Computed values

[LAK] sulvanite Cu3NbSe4 [P-43m]: cell length a = 5.772 Å; vs expt.: a = 5.655 Å (powder XRD)
[DFT-r2SCAN] rhombohedral In2Zn2CsF7 [R32, rhombohedral]: r2SCAN band gap before spin-orbit correction = 1.84 eV
[r²SCAN+U] monoclinic NiCrO4·H2O [C2/c, monoclinic]: computed smallest direct gap = 2.37 eV
[DFT-r2SCAN] YPdAu4 [R3m]: cell length a = 5.436 Å, lattice parameter c = 13.33 Å, theoretical density = 14.36 g cm⁻³, mean distance to the closest neighbouring atom = 2.864 Å
[DFT-r2SCAN] tetragonal AlSc2La [P4/mmm, tetragonal]: dNN(Sc–Al) = 2.95 Å, shortest La–La distance = 3.38 Å
[r²SCAN with spin–orbit coupling] CaAl12Si4O27 [P-3], holes (remark: The holes are so heavy that they may hop rather than move in bands, which the calculation assumes): Seebeck coefficient (1e+18 cm⁻³ doping, 300 K) = 796 μV K⁻¹, Seebeck coefficient (1e+19 cm⁻³ doping, 300 K) = 598 μV K⁻¹, Seebeck coefficient (1e+20 cm⁻³ doping, 300 K) = 399 μV K⁻¹, Seebeck coefficient (1e+21 cm⁻³ doping, 300 K) = 200 μV K⁻¹
[DFT-PBEsol] monoclinic Zn2Cu2AgAu2 [C2/m, monoclinic]: mean atomic volume = 14.3 A^3/atom
[DFT-r2SCAN] NbWB2 [Amm2]: mean atomic volume = 10.8 A^3/atom
[DFT-r2SCAN] monoclinic PdRh3Zr4 [Pm, monoclinic]: imaginary dielectric function ε2 (interband only) at 3 eV = 18, imaginary dielectric function ε2 (interband only) at 5 eV = 13
[r²SCAN+rVV10] monoclinic DyCeK2Se4 [P2/m, monoclinic]: dNN(Dy–Se) = 2.88 Å, dNN(Ce–Se) = 2.97 Å, dNN(K–Se) = 3.25 Å
[HSE06 with r²SCAN's spin-orbit shift] 1L-hafnium diselenide/1L-molybdenum sulfide selenide: computed bandgap of MoSeS = 1.94 eV, computed bandgap of HfSe2 = 1.13 eV
[DFT-HSE06] LiPtNiGa [F-43m]: electronic DOS in a window of about ±0.2 eV centered on the Fermi energy = 0.322 states/eV per atom, mean Fermi velocity ⟨vF⟩ = 8.668 10⁵ m/s
[DFT-r2SCAN] tetragonal Co5Nb4As5 [I-4, tetragonal]: conduction-band effective mass = 2.10 m₀
[r²SCAN with HSE06 band edges] monoclinic Cr4BiRbO14 [P21/c, monoclinic], interstitial Cr, in equilibrium with the phases into which the crystal would decompose (remark: further charges may be stable): midgap formation energy = 2.67 eV
[DFT-r2SCAN] LaIrAuGa2 [P4/nmm]: total DOS at the Fermi energy calculated with SOC = 0.67 per eV per atom
[optPBE-vdW] monoclinic CuH6N2Br [C2/c, monoclinic], Ge atom occupying a N lattice site, 1 in 12 (remark: doubtful: the moment doesn't fit the electron count, so bands are partly filled on this k-mesh): cell spin magnetic moment = 0.667 μB, largest local magnetic moment (spin contribution) = 0.138 μB